How well do first-principles methods describe hexagonal GeO2?

C13. Calculations give 23.28 GPa with GGA-PBEsol, 26.75 GPa with MACE-MPA-0 (machine-learned potential), 27.25 GPa with WC, 23.9 GPa with GGA-PBE, -6.59 GPa with rigid-ion Morse (force field), 28.02 GPa with PBE+D3(BJ), 25.3 GPa with r²SCAN, 23.63 GPa with PET-OMat-S (machine-learned potential) and 23.65 GPa with PET-MAD-S 1.6 (machine-learned potential). In the lab it is 32 GPa (single crystal, Brillouin scattering).

Density. Calculations give 4.39 g/cm³ with r2SCAN+rVV10, 4.26 g/cm³ with r2SCAN+U, 4.39 g/cm³ with r2SCAN+U+rVV10, 4.27 g/cm³ with r2SCANh, 4.023 g/cm³ with GGA-PBE, 4.26 g/cm³ with r²SCAN, 4.27 g/cm³ with HSEsol, 3.98 g/cm³ with B3LYP, 4.35 g/cm³ with r2SCAN+D4, 4.11 g/cm³ with HSE, 4.48 g/cm³ with DFT-LDA and 4.251 g/cm³ with GGA-PBEsol. Experiment gives 4.28 g/cm³ (hexagonal quartz-like) and 4.228 g/cm³ (hexagonal, α-quartz type).

Heat capacity at 300 K. Calculations give 52.5 J/(K mol GeO2) with r²SCAN. In the lab it is 52.1 J/(mol K) (heat capacity, hexagonal).

Transverse speed of sound. Calculations give 2.528 km/s with r²SCAN, 2.488 km/s with PET-MAD-S 1.6 (machine-learned potential), 2.389 km/s with GGA-PBEsol, 2.544 km/s with MACE-MPA-0 (machine-learned potential), 2.481 km/s with rigid-ion Morse (force field), 2.534 km/s with PBE+D3(BJ), 2.138 km/s with WC, 2.601 km/s with PET-OMat-S (machine-learned potential) and 2.534 km/s with GGA-PBE. Experiment gives 2.55 km/s (α-quartz, polycrystal).

Bulk modulus. Calculations give 41.56 GPa with WC, 9.47 GPa with rigid-ion Morse (force field), 38.86 GPa with PET-MAD-S 1.6 (machine-learned potential), 43.9 GPa with PBE+D3(BJ), 37.89 GPa with GGA-PBE, 41.23 GPa with MACE-MPA-0 (machine-learned potential), 37.93 GPa with PET-OMat-S (machine-learned potential), 41 GPa with DFT-LDA, 41 GPa with r²SCAN, 44 GPa with r2SCAN+rVV10 and 37.69 GPa with GGA-PBEsol. In the lab it is 30.5 GPa (quartz).

Band gap. Calculations give 5.87 eV with mBJ, 3.22 eV with GGA-PBE, 10.55 eV with ωB97X, 3.20 eV with PBEsol+D3(BJ), 3.49 eV with PBEsol+D3, 3.06 eV with BLYP, 3.42 eV with DFT-LDA, 5.70 eV with GW (G0W0 from PBE), 3.37 eV with GGA-PBEsol, 6.51 eV with GW (G0W0 from r2SCAN), 6.87 eV with r2SCAN0, 5.72 eV with GW (G0W0 from PBEsol), 3.24 eV with vdW-DF3-opt2 and 5.47 eV with HSE. Experiment gives 6.6 eV (hexagonal, quartz type).

C33. Calculations give 96.3 GPa with PET-OMat-S (machine-learned potential), 115 GPa with PBE+D3(BJ), 103 GPa with GGA-PBEsol, 111.4 GPa with r²SCAN, 94.92 GPa with GGA-PBE, 106.1 GPa with PET-MAD-S 1.6 (machine-learned potential), 102.6 GPa with MACE-MPA-0 (machine-learned potential), 114.1 GPa with WC and 36.43 GPa with rigid-ion Morse (force field). Measurements give 118.8 GPa (single crystal, Brillouin scattering).

Longitudinal speed of sound. Calculations give 4.176 km/s with PET-MAD-S 1.6 (machine-learned potential), 4.239 km/s with GGA-PBE, 4.295 km/s with PET-OMat-S (machine-learned potential), 4.342 km/s with MACE-MPA-0 (machine-learned potential), 3.306 km/s with rigid-ion Morse (force field), 4.339 km/s with PBE+D3(BJ), 4.059 km/s with GGA-PBEsol, 3.95 km/s with WC and 4.27 km/s with r²SCAN. In the lab it is 4.1 km/s (α-quartz, polycrystal).

Lattice constant a. Calculations give 4.987 Å with GGA-PBEsol, 4.889 Å with DFT-LDA, 4.947 Å with r2SCAN+D4, 4.99 Å with r2SCANh, 5.064 Å with PBE0, 4.977 Å with rev-vdW-DF2, 4.951 Å with vdW-DF-cx, 4.924 Å with r2SCAN+rVV10, 5.089 Å with GGA-PBE, 5.096 Å with vdW-DF2, 4.992 Å with r2SCAN0, 4.988 Å with r²SCAN, 5.065 Å with HSE and 5.173 Å with revPBE. In the lab it is 4.987 Å (alpha-quartz type, 300 K, diffraction).

C12. Calculations give 23.8 GPa with r²SCAN, 22.03 GPa with GGA-PBEsol, 19.02 GPa with PET-OMat-S (machine-learned potential), 24.08 GPa with PBE+D3(BJ), 23.03 GPa with MACE-MPA-0 (machine-learned potential), 22.44 GPa with PET-MAD-S 1.6 (machine-learned potential), -11.46 GPa with rigid-ion Morse (force field), 28.48 GPa with WC and 20.56 GPa with GGA-PBE. Experiment gives 25.1 GPa (single crystal, Brillouin scattering).